Simulation summary

- Co1 Fe2 Ga1 (space group P4/mmm): r²SCAN maximum magnetic moment on an individual atom 2.78 Bohr magnetons, net magnetization 1.67 T, magnitude of the spin polarisation P at the Fermi energy 14 %, energy advantage of parallel spin alignment over the best alternative arrangement 146.8 meV per magnetic atom [lab value: Co1 Fe2 Ga1 (L2_1, Fm-3m): saturation moment per atom = 1.27 μB]
- cubic antiperovskite Ca3NSb: MS2 calculated lowest direct bandgap 0.549 eV
- Ge1 Ta1 W1 (space group I4mm): SevenNet-l3i5 (machine-learned potential) lowest q = 0 optical phonon frequency ν_opt (minus sign if imaginary) 91.95 cm⁻¹
- Al2 Ba1 Cu5 Ge1 (space group Cmcm): r²SCAN magnetic moment per atom 0.00 Bohr magnetons per atom
- Au2 Ca1 (space group P6/mmm): PBEsol magnetic moment per atom 0.00 Bohr magnetons per atom
- F6 Mn2 Rb1 (space group Imma): r²SCAN+U theoretical density 3.52 g/cm³, energy relative to competing phases 25 meV per atom
- Li2 Mn1 Pb1 S4 (space group I-42m): r²SCAN maximum magnetic moment on an individual atom 3.01 Bohr magnetons, net magnetization 0.21 T, magnitude of the spin polarisation P at the Fermi energy 100 %, energy advantage of parallel spin alignment over the best alternative arrangement 48.3 meV per magnetic atom
- La1 P1 Pt1 (space group I4_1md): PBEsol with the coupling to phonons electronic specific heat coefficient γ 4.77 mJ/(mol K²)
- Al1 Os2 Si1 (space group Fm-3m): r²SCAN mean atomic volume 12.9 Å³/atom
- Be2 Mg1 N2 (space group P-3m1), at 4.5 GPa: PBEsol calculated E_gap 4.06 eV
- Ca1 Ni4 Th1 (space group F-43m): PBEsol magnetic moment per atom 0.00 Bohr magnetons per atom
- SnSe2 (space group Fd-3m): PET-OMat-S (machine-learned potential) lowest q = 0 optical phonon frequency ν_opt (minus sign if imaginary) 48.76 cm⁻¹
- rhombohedral WS2, 2D sheet, 2 layers thick: rev-vdW-DF2 cleavage energy 0.40 J m-2
- TiC/3 nm HfO2/0.7 nm SiO2 (O-plane vacancies: 3, contact-plane vacancies: 4, 2nd plane: 2 O): PBEsol interface line-up with HSE06 oxide band edges effective workfunction 4.71 eV
- Ba1 Ce1 O3 (space group R-3): r²SCAN shear modulus 31 GPa, Young's modulus (Y) 84 GPa
- Li1 Zr1 (space group Pm-3m), with the lattice vectors of ZrRu: PBEsol electron-phonon resistivity at 300 K 32.9 uOhm cm
- layered perovskite Li2SrTa2O7 (space group I4/mmm): PBE lowest q = 0 optical phonon frequency ν_opt (minus sign if imaginary) 67.08 cm⁻¹
- Ca1 H6 Ru1 Zn1 (space group F-43m): PBEsol ΔEf -0.32 eV/atom
- Bi2 Ir1 Lu4 (space group I4/mcm): r²SCAN ΔEf -0.87 eV/atom
- La4 O5 Te1 (space group P-3m1): HSE06 high-frequency relative permittivity 5.04, min. optical phonon freq. 59 cm⁻¹, phonon ω_max 528 cm⁻¹
- In1 Pd2 Y2 (space group P4/mbm): r²SCAN rms group velocity of electrons at the Fermi energy 4.52 10⁵ m/s
- zinc-blende GaSb (space group F-43m), at 0.5 GPa: WC (remark: doubtful: the gap is so narrow that the bands may be crossed or inverted) calculated lowest direct bandgap 0.055 eV [lab value: GaSb (F-43m) at ambient pressure: band gap = 0.67 eV]
- F6 Ti1 Tl1 (space group R-3): r²SCAN theoretical density 4.99 g/cm³, atomization energy per atom 4.47 eV/atom
- Na1 Se2 Y1 (space group R-3m), with the lattice vectors of NaInSe2: HSE06 calculated lowest direct bandgap 3.461 eV